[r²SCAN] CuAu-ordered CuInS2 [P-4m2]: bulk modulus B = 74 GPa [experiment: CuInS2 (I-42d): bulk modulus 75 GPa]
[r²SCAN] CaSe8Ti4 [R-3m]: bulk modulus B = 38 GPa
[r²SCAN] P2Rh7Sr3 [R-3m]: bulk modulus B = 108 GPa
[GGA-PBEsol] CrFe2Ni5 [I4/mmm] (remark: doubtful): bulk modulus B = 212 GPa
[r²SCAN] PSb2Ti6 [P-62m]: bulk modulus B = 131 GPa
[r²SCAN] Be2O5Sr3 [P2_1/c]: bulk modulus B = 73 GPa
[r²SCAN] Hg2O3Zn [Cmc2_1]: bulk modulus B = 109 GPa
[r²SCAN] alpha-Gd2O7Si2: bulk modulus B = 136 GPa
[PET-OMat-S (machine-learned potential)] LaNiCuSi [P63mc]: bulk modulus B = 94 GPa
[r²SCAN] EuIr2Si2 [I4/mmm]: bulk modulus B = 144 GPa
[r2SCAN+rVV10] CdPSbSr2 [Cmc2_1]: bulk modulus B = 43 GPa
[GGA-PBEsol] AlAs2B3NP [Cm]: bulk modulus B = 142 GPa
[r²SCAN] CuPt-ordered AsIn2Sb: bulk modulus B = 49 GPa
[r²SCAN] Ag2CSc3 [Cmmm]: bulk modulus B = 91 GPa
[r²SCAN] As2CaFeLi [Cccm]: bulk modulus B = 46 GPa
[r²SCAN] Si23Sn [Pm-3n]: bulk modulus B = 83 GPa
[r2SCAN+rVV10] Bi2Sb2Se3Te3 [R3m]: bulk modulus B = 32 GPa
[r2SCAN+rVV10] GeSbSe [Pnna]: bulk modulus B = 24 GPa
[r²SCAN] CdCo3S4 [P-43m]: bulk modulus B = 70 GPa
[r2SCAN+U] CoO10P2Ti2 [P2_1/c]: bulk modulus B = 105 GPa
[r²SCAN] Mg5PRh6 [Immm]: bulk modulus B = 140 GPa
[r²SCAN] Ga3Mg3Ni [C2/m]: bulk modulus B = 67 GPa
[r2SCAN+rVV10] As2Ge3HgSi4 [C2]: bulk modulus B = 77 GPa
[r²SCAN] B2La3N4 [Immm]: bulk modulus B = 143 GPa